Simulation summary

Formula; Functional; Remark; Highest optical phonon frequency at Γ [cm⁻¹]; observed
wurtzite InN; DFT-LDA; without LO-TO splitting; 579; InN (F-43m): highest zone-centre phonon = 457 cm⁻¹ (film, Raman scattering)